Calculated properties

We ran PBEsol on LiNi2Sn3 (P-6m2) and found that its V/N is 18 Å³/atom.
When Li2CN2 (I4/mmm) is calculated with PET-OMat-S (machine-learned potential) (remark: without LO-TO splitting), the highest optical phonon frequency at Γ is 2042 cm^-1. In experiments on it, the highest zone-centre phonon is 2035 cm⁻¹ (powder, diffuse-reflectance FTIR).
When Li2MgHg (F-43m) is calculated with r²SCAN, the mass per unit volume is 5.43 g/cm³, the decomposition energy (negative if stable) is 6 meV atom⁻¹, the cohesive energy per atom is 1.63 eV/atom and the electronic density of states at the Fermi level N(E_F) is 0.33 per eV per atom.
We ran r²SCAN on Rb2NaYbF6 (Fm-3m, cubic) and found that its mass per unit volume is 4.73 g/cm³ and its cohesive energy per atom is 4.46 eV/atom.
When TiVSn (I4mm, tetragonal) is calculated with r²SCAN, the mass per unit volume is 6.98 g/cm³, the cohesive energy per atom is 4.43 eV/atom and the electronic density of states at the Fermi level N(E_F) is 0.50 per eV per atom.
When Pb3Tc4O12 (P4/mmm, tetragonal) is calculated with PBEsol, the maximum atomic magnetic moment μ_max is 0.87 Bohr magnetons, the μ_0M_s is 0.00 T, the absolute value of the spin polarization at E_F is 0.0 % and the energy of the lowest non-ferromagnetic order relative to the ferromagnetic state is -74 meV per magnetic atom.
We ran r²SCAN+rVV10 on HfSiTe4 (Cmc21) and found that its energy cost of exfoliation per unit area (ΔE_exf) is 22.8 meV/Å².
We ran PBEsol on TiNbRu2 (Fm-3m, cubic) and found that its mass per unit volume is 9.60 g/cm³ and its electronic density of states at the Fermi level N(E_F) is 0.94 per eV per atom.
When NaCuNiF6 (P-31c) is calculated with r²SCAN+U (remark: the magnetic order is undecided), the maximum atomic magnetic moment μ_max is 1.77 Bohr magnetons, the μ_0M_s is 0.00 T and the energy of the lowest non-ferromagnetic order relative to the ferromagnetic state is 0.0 meV per magnetic atom.
When CaCd2As2 (P-3m1, trigonal) is calculated with a fit to the RPA's screening (on r²SCAN's bands), the range-separation parameter μ is 1.23 Å⁻¹.
We ran PBEsol on Au2AgIn (P3m1, trigonal) and found that its elastic stiffness constant C33 is 174.9 GPa, its elastic stiffness constant C44 is 31.06 GPa, its Drude ħω_p (rms average over x, y and z) is 6.589 eV, its in-plane Drude plasma frequency is 6.415 eV, its c-axis unscreened plasma energy is 6.924 eV and its direction-averaged ρλ is 12.93 10⁻¹⁶ Ω m².
We ran r²SCAN on MgCr3VS8 (R3m) and found that its calculated bandgap energy is 0.7 eV.